AlTaSi [Pmn2_1, no. 31], 2/2 SL by r2SCAN meta-GGA → calculated energy band gap 0.00 eV
(11-20)-oriented Zn2Sr surface [P6_3/mmc, no. 194], film thickness 8.7 Å by HSE06 hybrid DFT → calculated energy band gap 0.00 eV
(1 0 0)-oriented ZnBeSe2 surface [Pmn2_1, no. 31], film thickness 9.5 Å by HSE06 hybrid DFT → calculated energy band gap 3.32 eV
ZnBe7O8 [P-4m2] by HSE06 hybrid DFT → calculated energy band gap 5.55 eV
VTaMgO6 [P4_2nm, no. 102] by HSE06 hybrid DFT → calculated energy band gap 2.28 eV
CeNiGe [P63/mmc] by HSE06 hybrid DFT → calculated energy band gap 0.00 eV
SrAu2(NH3)2 [C2/m] by HSE06 hybrid DFT → calculated energy band gap 0.00 eV
AuLa5Se8 [I-4, no. 82] by HSE06 hybrid DFT → calculated energy band gap 1.52 eV
ordered TaW0.5Mo0.5Se4 [P-6m2, no. 187], uniaxial [11-20] strain of -1.6% by HSE06+D3(BJ) → calculated energy band gap 0.00 eV
ordered AgIn0.5Ga0.5TeSe [C2, no. 5] by HSE06 hybrid DFT → calculated energy band gap 1.15 eV
RuCoSc [Imma, no. 74] by DFT (PBEsol) → calculated energy band gap 0.00 eV
ScHfTaO6 [P-31c], -1.5% biaxial strain in the (0001) plane by DFT-LDA → calculated energy band gap 3.48 eV
LiMo2(PO4)3 [P-1] by r2SCAN+U → calculated energy band gap 1.74 eV
chalcopyrite zinc silicon diarsenide by HSEsol → calculated energy band gap 1.67 eV [expt.: band gap 1.74 eV (chalcopyrite, 298 K, pseudodirect)]
BaCaMgGa [F-43m] by r2SCAN meta-GGA → calculated energy band gap 0.00 eV
C4H6O2 [Fdd2], at 8 GPa by HSEsol → calculated energy band gap 5.87 eV
MgCo2(PO4)2F2 [P-1] by HSE06 hybrid DFT → calculated energy band gap 2.42 eV
AcFBrI [R3m, no. 160] by optB86b-vdW → calculated energy band gap 3.53 eV
TiGeSi [C2/m, no. 12] by HISS → calculated energy band gap 0.00 eV
AgTe3 [Im-3m] by r2SCAN+rVV10 → calculated energy band gap 0.00 eV [expt.: AgTe3 (phase not stated): band gap 0 eV (a metal, no gap)]
MoSr2BaN4 [Pmn2_1, no. 31] by HSE06 hybrid DFT → calculated energy band gap 3.17 eV
GaNi4Nb [C2/m, no. 12], ε_biax = +2% in the (010) plane by DFT-LDA → calculated energy band gap 0.00 eV
La4SrSi3O13 [P6_3, no. 173] by HSE06 hybrid DFT → calculated energy band gap 6.47 eV
CuAsF6 [C2/m] by r2SCAN meta-GGA → calculated energy band gap 0.06 eV
Mn2Zn3Ga [C2/m] by r2SCAN meta-GGA → calculated energy band gap 0.00 eV
Co3MoSi5 [P3m1, no. 156], constrained to the MoPt3Si5 lattice by DFT (PBEsol) → calculated energy band gap 0.00 eV
orthorhombic perovskite barium titanium oxide, [100], [001] shear strain component = +2.25% by B3PW91 → calculated energy band gap 4.16 eV [expt.: unstrained BaTiO3 (P4mm): band gap 3.2 eV]
Ca3PBr3 [I4_132, no. 214] by HSE06 hybrid DFT → calculated energy band gap 2.88 eV
HgKNaTe [F-43m, no. 216] by HSE06 hybrid DFT → calculated energy band gap 1.89 eV
HgSr2As2 [Cmc2_1, no. 36] by r2SCAN+rVV10 → calculated energy band gap 0.41 eV
RhNaSe2 [R-3m, no. 166] by HSE06 hybrid DFT → calculated energy band gap 1.66 eV
Sn2Rh3IrTi2 [C222, no. 21] by HSE06 hybrid DFT → calculated energy band gap 0.00 eV